First-principles data

Q: What does DFT (r2SCAN) give for Ag₃GeF₇ (Cm)?
A: The theoretical E_gap is 1.23 eV.

Task: estimate the DFT-PBEsol result for InGa₃P₂Sb₂ (Pm) (-3% uniaxial strain along [100]) (remark: without LO-TO splitting).
Answer: ω_max(Γ) 346 cm^-1

Q: What does hybrid DFT (HSE06) give for a missing Se atom in ScSbSe₃ (P2₁/m) (site 2e at 0.4 0.25 0.16) (remark: further charges may be stable)?
A: The (2+/0) charge transition level above the VBM is 0.22 eV and the (2+/0) charge transition level below the CBM is 0.91 eV.

Task: estimate the DFT (r2SCAN) result for Mn5B2As (I4/mcm).
Answer: shortest B–B bond length 1.88 Å, NN Mn–B separation 2.18 Å and NN Mn–As separation 2.44 Å

Task: estimate the DFT (r2SCAN) result for Sr₂PdPtIn₄ (Amm2).
Answer: principal EFG component Vzz at the Pd site 6.60 ×10²¹ V/m², unsigned quadrupole coupling constant (QCC) of Pd 105 MHz and highest ν_NQR(Pd) 31.5 MHz

Q: What does hybrid DFT (HSE06) give for Cd₅Se₄S (I4̄)?
A: The theoretical E_gap is 1.59 eV.

Q: What does DFT (r2SCAN) give for the 119Sn Mössbauer spectrum of SnBiP₂ (R3̄m)?
A: The isomer shift (IS) at the Sn site relative to CaSnO₃ or SnO₂ is 2.38 mm/s, the quadrupole splitting ΔEQ of Sn is -0.07 mm/s, the principal EFG component Vzz at the Sn site is 0.89 ×10²¹ V/m² and the η of the EFG at Sn is 0.00.

Q: What does r2SCAN+rVV10 give for C₁₄H₈S₄ (Cc)?
A: The bulk modulus is 12 GPa.

Q: What does DFT (r2SCAN) give for Bᵢ migration in ordered ferroelectric HfZrO₄ (charge state -1)?
A: The migration energy along [0 0 1] is 1.51 eV, the activation barrier for migration along the (0 1 0) plane (upper bound) is 2.00 eV and the upper-bound estimate of the three-dimensional migration energy barrier is 2.74 eV.

Task: estimate the r2SCAN+U result for Ac3Ni2MnO9 (P-3m1).
Answer: mean Ni Bader volume 7.5 Å³, mean Mn Bader volume 6.5 Å³, mean Ac Bader volume 19.5 Å³ and mean O Bader volume 11.2 Å³

Task: estimate the r2SCAN+U result for PtCrSbO₆ (P4₂nm) (at 600 K).
Answer: lattice thermal conductivity along the a axis 13 W m⁻¹ K⁻¹, κ_lat (b axis) 13 W m⁻¹ K⁻¹ and c-axis lattice thermal conductivity 18 W m⁻¹ K⁻¹

Task: estimate the r2SCAN with hybrid band edges result for amorphous Be₀.₈In₀.₂O₁.₁ on GaN (remark: a learned potential made the glass).
Answer: valence band discontinuity (hole barrier) 1.604 eV

When Pt2Si3 (P63/mmc) is measured, a = 3.841, c = 11.924 Å (film, X-ray diffraction).
Task: estimate the DFT (r2SCAN) result for Pt₂Si₃ (P6₃/mmc) (+1% uniaxial strain along [11-20]).
Answer: lattice constant c 12.01 Å, mass per unit volume 9.880 g/cm^3, average distance from each atom to its closest neighbor 2.464 Å, minimum distance from Si to its nearest neighbors 2.420 Å, first-shell Si bond distance (max.) 2.745 Å and average transverse strain -0.380 %

Q: What does r2SCAN+rVV10 give for amorphous Hf74La17Si9 oxide (remark: a learned potential made the glass)?
A: The average Z*(Hf) is 4.89 e, the average Z*(La) is 4.28 e, the average Z*(O) is -2.44 e and the average Z*(Si) is 3.48 e.

Q: What does DFT (r2SCAN) give for La₃Ni₂O₇ (Cmcm)?
A: The average spin moment per Ni atom including induced moments is 1.5 Bohr magnetons.

Q: What does r2SCAN, harmonic give for CeNiGa (P6̄2m)?
A: The highest phonon frequency calculated with r2SCAN is 236 cm^-1, the r2SCAN minimum phonon frequency ω_min over cell-doubling modes (< 0 if imaginary) is 59 cm^-1, the upper-to-lower edge frequency ratio of the lowest phonon band gap (r2SCAN, 1 if no gap) is 1.14, the RMS displacement of Ni along one axis at 0 K (r2SCAN) is 0.04819 Å, the centroid of the Ni-projected phonon DOS calculated with r2SCAN is 134 cm^-1 and the mean force constant of Ni (r2SCAN) is 67 N/m.

Task: estimate the r2SCAN+rVV10 result for trigonal Sb₂Te (0001) on top of rhombohedral GeSb₂Te₄ (0001) (remark: this method failed a lab check: work of separation).
Answer: ideal work of separation 0.39 J/m^2

Task: estimate the r2SCAN + SOC result for RbKCoO₃ (P2₁/m).
Answer: orbital magnetic moment of cobalt with spins along the b axis 0.043 Bohr magnetons

Task: estimate the phonons at Γ and the response to a field (r2SCAN) result for CsK(ClO₄)₂ (R3̄m).
Answer: effective polar optical phonon energy ħω_po 14 meV

Q: What does G0W0 with spin-orbit coupling give for Hg2CdZnS4 (I-42m)?
A: The theoretical E_gap is 1.40 eV.

Task: estimate the r2SCAN+rVV10 result for the (100) surface plane of Ag₃₀Cu₄Te₃I₃₂ (P2) (remark: perhaps lowered by a distortion).
Answer: surface energy σ 0.23 J/m^2

Q: What does r2SCAN + SOC give for Cu₂ZnSiTe₃S (Cm) (remark: The undoped crystal's own electrons and holes change the coefficient by 10 μV/K or more up to 10¹⁸ per cm³ at 600 K and up to 10¹⁹ at 900 K, and the second set's often at heavier doping and lower temperature too. Those values, of which some even have their sign reversed, hang on the gap, and on giving electrons and holes the same relaxation time. r2SCAN usually makes a gap too narrow. HSE06 gives these bands a gap of 1.02 eV)?
A: The σ3/τ (undoped, 300 K) is 4.4e-05 ×10¹⁸ per Ω m s, the σ3/τ (undoped, 600 K) is 0.016 ×10¹⁸ per Ω m s and the σ3/τ (undoped, 900 K) is 0.17 ×10¹⁸ per Ω m s.

Task: estimate the DFT (r2SCAN) result for Sr₂Pt₄SnAs₃ (P4̄m2).
Answer: principal EFG component Vzz at the Sr site -1.39 ×10²¹ V/m², η of the EFG at Sr 0.65, unsigned quadrupole coupling constant (QCC) of Sr 10.3 MHz, highest ν_NQR(Sr) 1.65 MHz, principal EFG component Vzz at the Sn site -15.2 ×10²¹ V/m² and η of the EFG at Sn 0.00

Q: What does r2SCAN+rVV10 with HSE06 band edges give for a Mn substitutional on Al in AgAlTeSe (I2₁2₁2₁) (in the growth that favours it most) (remark: further charges may be stable)?
A: The E_form at the VBM (q = -1) is 1.44 eV.